Simulation summary

Formula & Space group & System & Functional & Remark & Result & expt. \\
\hline
Sc6P2S3O & P-1 & Se substituting for P, 1 in 6 & r²SCAN & - & lattice constant a 3.637 Å; lattice constant b 7.305 Å; lattice constant c 8.188 Å; mean distance from the doped site to its 6 nearest neighbours 2.669 Å; change in volume per atom 0.645 % & - \\
Na2CeSnI8 & P2/m & - & r2SCAN+rVV10 & - & magnetisation 0.019 T; spin polarisation at Fermi level 58 % & - \\
Mg2ZnMnO4 & I-42m & - & r2SCAN+U shifted to the HSE06 gap & - & calculated onset above band gap 0.07 eV; onset of direct absorption at 10 per μm 4.99 eV; direct absorption at 589 nm 0.00 per μm; efficiency of an ideal solar cell 0.5 μm thick by direct absorption 7.6 % & - \\
Pr2NiO4 & P42/ncm & - & HSE06 fit to orders, Monte Carlo & classical, and 356 K with the quantum factor & Néel temperature by the fit to orders in HSE06 178 K & Pr2NiO4 (Cmce): Néel temperature 325 K (for Ni, roughly, of the Ni moments, by neutron diffraction and magnetisation, on a powder) \\
CaCu5-type Fe5Th & - & - & r²SCAN & - & states at the Fermi level 0.70 per eV per atom & - \\
Ga2InYCl6 & R3, no. 146 & - & r2SCAN+rVV10 & - & hole mass (in the ab plane) 3.2 m_e; hole mass (along c) 2.6 m_e & - \\
MnBr2·4H2O & P2_1/c, no. 14 & - & r2SCAN+U+rVV10 & - & mean Bader basin volume (Mn) 10.8 Å³; mean Bader basin volume (O) 17.1 Å³; mean Bader basin volume (H) 2.1 Å³; mean Bader basin volume (Br) 36.2 Å³ & - \\
GaZn2CoCa & P4/mmm, no. 123 & - & r²SCAN & - & field gradient Vzz (Ga) -17.2 ×10²¹ V/m²; field gradient's asymmetry (Ga) 0.00; quadrupole coupling size (Ga) 71.3 MHz; highest NQR line (Ga) 35.7 MHz & - \\
BaCu2BP & I4mm & on the lattice of BaIr2BP & r²SCAN & - & mean distance to the nearest neighbour 2.400 Å; mean distance from the Cu site to its 4 nearest neighbours 2.228 Å & - \\
antimonselite (diantimony triselenide) & - & Sb interstitial & r2SCAN+rVV10 with HSE06 band edges & - & zero phonon line (electron capture at charge +3) 0.73 eV & - \\
Zn3Co6Si2Ge & Cmmm, no. 65 & (001)-plane biaxial strain: -2% & GGA-PBEsol & without LO-TO splitting & top optical phonon 400 cm-1 & - \\
BiGeSbO6 & P312, no. 149 & - & r²SCAN & - & hole mass (in the ab plane) 0.80 m_e; hole mass (along c) 0.49 m_e & - \\